Simulation summary

| compound | space group | system | functional | remark | result | expt. |
|---|---|---|---|---|---|---|
| C40 TaGe2 | P6422 | - | r2SCAN | - | average partial charge on tantalum by Bader partitioning 1.04 e; average partial charge on germanium by Bader partitioning -0.52 e | - |
| Cu7O4(TeO4)2(SO4)2 | No. 2 | - | r2SCAN | - | volume 12.5 Å³/atom | - |
| Y8ZnP3Te4 | No. 166 | V_Y[0] (next to 3 P and 3 Te), 32-atom cell | r2SCAN | - | average outward movement of the atoms coordinating the defect site 0.034 angstrom; largest host-atom relaxation distance 0.123 angstrom | - |
| Pb2YUS6 | No. 146 | - | r2SCAN+rVV10 | - | electron occupation of the 6s subshell per lead atom 1.9; DOS-weighted average of E − E_VBM over occupied Pb 6s states -6.51 eV; electron occupation of the 6p subshell per lead atom 1.4; electron occupation of the 4d subshell per yttrium atom 1.7; electron occupation of the 6d subshell per uranium atom 2.6; electron occupation of the 5f subshell per uranium atom 2.8 | - |
| AgCuHgSnSe4 | I-4 | interstitial Zn | the study of a defect (r2SCAN, against HSE06's band edges) | - | defect formation energy E_f (EF at midgap, most favorable chemical potentials) 0.84 eV; interstitial E_f at EF = Eg/2 (elemental chemical potential) -0.41 eV | - |
| C5H9NO6S | No. 2 | - | r2SCAN+rVV10 shifted to the HSE06 gap | - | optical absorption edge at 1 μm⁻¹ (direct transitions only) 4.59 eV; computed excess of the optical onset over the energy gap 0.14 eV; optical absorption edge at 10 μm⁻¹ (direct transitions only) 4.61 eV; linear absorption coefficient (direct transitions, 589 nm) 0.00 per μm; ideal PCE at 0.5 μm absorber thickness (direct transitions only) 0.0 % | - |
| SbTe4(01-15) slab | No. 166 | - | r2SCAN+rVV10 | - | electron work function 4.48 eV | - |
| YMg5Ag2 | No. 71 | - | r2SCAN | metallic, and in good metals electrons carry most of the heat | Pugh's ductility index (B/G) 2.16; longitudinal sound velocity 4.57 km/s; transverse elastic wave velocity vt 2.45 km/s; average speed of sound 2.73 km/s; TD 290 K; minimal lattice thermal conductivity (k_min) 0.67 W/mK | - |
| La2WN4 | Fddd | - | r2SCAN | - | high-frequency dielectric constant ε∞ 6.48; ε_ion 14.4; index of refraction 2.54; Δn 0.077; normal-incidence reflectance below the band gap 0.190; electronic contribution to the polarizability 18.4 Å³ per formula unit | - |
| Hf3ZrBi2As2(11-20) slab | No. 156 | 7.8 Å film | WC | - | computed bandgap 0.00 eV | - |
| CaCuP2O7 | No. 14 | at 300 K | r2SCAN | - | lattice thermal conductivity 2.7 W/mK; lattice thermal conductivity without isotope scattering 2.7 W/mK; phonon thermal conductivity for a grain size of 100 nm 2.2 W/mK; lattice thermal diffusivity (D_lat) 1.1 mm²/s; CV/V 2.33 MJ/(m³ K); Cv-weighted anharmonic phonon linewidth as % of frequency 2.0 | - |
| BiPSe4 | No. 15 | - | r2SCAN+rVV10 | - | mean Bader basin volume V_Bader of Bi 27.0 Å^3; mean Bader basin volume V_Bader of P 15.2 Å^3; mean Bader basin volume V_Bader of Se 35.1 Å^3 | - |
| InSbSe4 | No. 10 | - | r2SCAN+rVV10 | - | ħω_p 0.89 eV; vF,rms 2.75 ×10⁵ m/s; electrical resistivity times electron MFP 186 ×10⁻¹⁶ Ω m²; minimum plasma frequency 0.73 eV; largest principal value of ωp 1.05 eV; ρ × λ (best axis) 123 ×10⁻¹⁶ Ω m² | - |
| YScO3 (110) (Pnma)/BeO (0001)A (P63mc) | - | - | r2SCAN+rVV10 | - | ideal work of separation (W_sep) 2.06 J m-2; minimum interfacial distance 1.62 angstrom; interfacial dipole shift -1.06 eV | - |
| In2V2O7(010) slab | No. 12 | - | r2SCAN | - | surface ionisation energy 5.15 eV | - |
| elemental silicon | No. 206 | - | PET-MAD-S 1.6 (machine-learned potential) | - | volume 18.4 Å³/atom | volume = 18.26 Å³/atom (diffraction) |
| MgZn4S4Se | No. 160 | +3% biaxial strain in the (0001) plane | r2SCAN | - | unit cell dimension a 4.002 angstrom; unit-cell parameter c 46.85 angstrom; ρ_calc 3.780 g/cm3; average nearest-neighbor distance ⟨dNN⟩ 2.377 angstrom; shortest Zn–neighbor distance in the first coordination shell 2.342 angstrom; longest Zn bond length in the first coordination shell 2.456 angstrom | - |
| CsPt(PO4)2 | No. 148 | - | r2SCAN | - | electric field gradient Vzz at Cs 4.90 ×10²¹ V/m²; (Vxx − Vyy)/Vzz at the Cs site 0.00; magnitude of CQ(Cs) 0.406 MHz; Cs NQR frequency ν_NQR (highest line) 0.087 MHz; electric field gradient Vzz at P -4.36 ×10²¹ V/m²; (Vxx − Vyy)/Vzz at the P site 0.00 | - |
| CuGe2P3 | No. 9 | p-type carriers | HSE06 + spin-orbit coupling | - | 900 K Seebeck coefficient when doped to 1e+18 carriers per cubic centimeter 222 μV/K; 900 K Seebeck coefficient when doped to 1e+19 carriers per cubic centimeter 395 μV/K; 900 K Seebeck coefficient when doped to 1e+20 carriers per cubic centimeter 222 μV/K; 900 K Seebeck coefficient when doped to 1e+21 carriers per cubic centimeter 88 μV/K | - |
| Cs2TlAlF6 | Fm-3m | - | r2SCAN | - | Pugh's ductility index (B/G) 2.47; longitudinal sound velocity 3.48 km/s; transverse elastic wave velocity vt 1.78 km/s; average speed of sound 2.00 km/s; TD 225 K; minimal lattice thermal conductivity (k_min) 0.56 W/mK | - |
| Ag2Cu2O3 | No. 141 | - | r2SCAN | - | rms thermal displacement of Ag atoms parallel to c at 298 K 0.135 angstrom; Ag RMS displacement ⊥ c at 298 K 0.134 angstrom; rms thermal displacement of Cu atoms parallel to c at 298 K 0.090 angstrom; Cu RMS displacement ⊥ c at 298 K 0.099 angstrom; rms thermal displacement of O atoms parallel to c at 298 K 0.094 angstrom; O RMS displacement ⊥ c at 298 K 0.115 angstrom | - |
| Ba5Ga6F2 | P-3c1 | - | r2SCAN + spin-orbit coupling | - | valence-band spin splitting 0.00 meV; linear spin-splitting coefficient for holes 0.00 eV Å; spin splitting ΔCB 0.00 meV; CB spin-splitting coefficient α 0.00 eV Å | - |
| Sc4SnC2S | P-6m2 | - | r2SCAN | metallic, and in good metals electrons carry most of the heat | Pugh's ductility index (B/G) 1.42; longitudinal sound velocity 7.08 km/s; transverse elastic wave velocity vt 4.27 km/s; average speed of sound 4.72 km/s; TD 549 K; minimal lattice thermal conductivity (k_min) 1.3 W/mK | - |
| Ba2AlMoO6 | No. 139 | - | r2SCAN+U and HSE06 | - | frequency of the strongest IR mode 278 cm^-1; intensity of the strongest IR band 5884 km/mol; combined IR intensity of all vibrational modes 12202 km/mol; highest polar LO phonon frequency 723 cm^-1 | - |